PdCu2Te6 in P-31m, trigonal by HSE06 hybrid DFT -> calculated energy band gap 0.00 eV
Mn3C2 in R-3c, rhombohedral by r2SCAN meta-GGA -> calculated energy band gap 0.00 eV
WV2O8 in Cm, monoclinic by HSE06 hybrid DFT -> calculated energy band gap 2.60 eV
BiTeF in P3m1, trigonal by r2SCAN+rVV10 -> calculated energy band gap 1.32 eV
Os2VNbLi2Ge2 in P-4m2, tetragonal by HSE06 hybrid DFT -> calculated energy band gap 0.69 eV
CrInRbCl6 in C2, monoclinic by HSE06 hybrid DFT -> calculated energy band gap 3.02 eV
Pb3Au2 in P6_3/mmc, hexagonal, under biaxial strain of +1% in the (0001) plane by HSE06 hybrid DFT -> calculated energy band gap 0.00 eV
delta-gallium monoselenide by HSE06 hybrid DFT -> calculated energy band gap 1.86 eV [expt.: GaSe (P63mc): band gap 2.3 eV (film, 3 layers, 77 K, scanning tunnelling spectroscopy)]
PtZn15O16 in Cm, monoclinic by r2SCANh -> calculated energy band gap 1.43 eV
MgCa3 in Pm-3m, cubic by HISS -> calculated energy band gap 0.00 eV
UScKSe5 in Cmcm, orthorhombic by r2SCAN+rVV10 -> calculated energy band gap 0.53 eV
IrBa4O6 in R-3c, rhombohedral by HSE06 hybrid DFT -> calculated energy band gap 1.56 eV
HfCe4O10 in R-3m, rhombohedral by HSE06 hybrid DFT -> calculated energy band gap 3.15 eV
Cs2Al(NO3)5 in P3121 by r2SCAN meta-GGA -> calculated energy band gap 3.54 eV
perovskite potassium trifluorocobaltate(II) in Pm-3m, cubic by HSE06 hybrid DFT -> calculated energy band gap 5.07 eV
PuCrGa2O8 in Cmmm, orthorhombic by r2SCAN meta-GGA -> calculated energy band gap 0.06 eV
TlSrO6I in P312, trigonal by HSE06 hybrid DFT -> calculated energy band gap 3.35 eV
ZnSmFrSe3 in Cmcm, orthorhombic by HSE06 hybrid DFT (remark: 4f levels left out) -> calculated energy band gap 2.91 eV
AuCu in Pm-3m, +2.4% biaxial strain in the (001) plane by HSE06 hybrid DFT -> calculated energy band gap 0.00 eV
NiPtBi3 in P21/m, -0.75% uniaxial strain along [001] by HSE12s -> calculated energy band gap 0.00 eV
C14H12Cl3N5Os in C2/c, monoclinic by HSE06 hybrid DFT -> calculated energy band gap 2.78 eV
C7H7ClN4 in P2_1/c, monoclinic by HSE06 hybrid DFT -> calculated energy band gap 5.20 eV
Ga2AuBa, (001)-oriented film, approximately 14 Å thick, indexed in the unit cell of the ordered structure by HSE06 hybrid DFT -> calculated energy band gap 0.00 eV
HfPoS in P3m1, trigonal by HSE06 hybrid DFT -> calculated energy band gap 0.00 eV
InZrHf in I4mm, tetragonal by HSE06 hybrid DFT -> calculated energy band gap 0.00 eV
Cu2Zn0.25Mg0.75SiS4 in Pmn2_1, orthorhombic, randomly substituted solid solution by HSE06 hybrid DFT -> calculated energy band gap 2.92 eV
Ge3Si2C3 in Fmm2 by PBEsol+D3(BJ) -> calculated energy band gap 0.18 eV
SrMg2Zn6 in Immm by HSE06 hybrid DFT -> calculated energy band gap 0.00 eV
Al4HgO7 in C2/c, monoclinic by HSE06 hybrid DFT -> calculated energy band gap 3.89 eV
MgFeTiP3O12 in R3c, rhombohedral by HSE06 hybrid DFT -> calculated energy band gap 4.13 eV
LaHfGe in P4/nmm by HSE06 hybrid DFT -> calculated energy band gap 0.00 eV
C14H16CdN2O6 in P21/c by HSE06 hybrid DFT -> calculated energy band gap 4.85 eV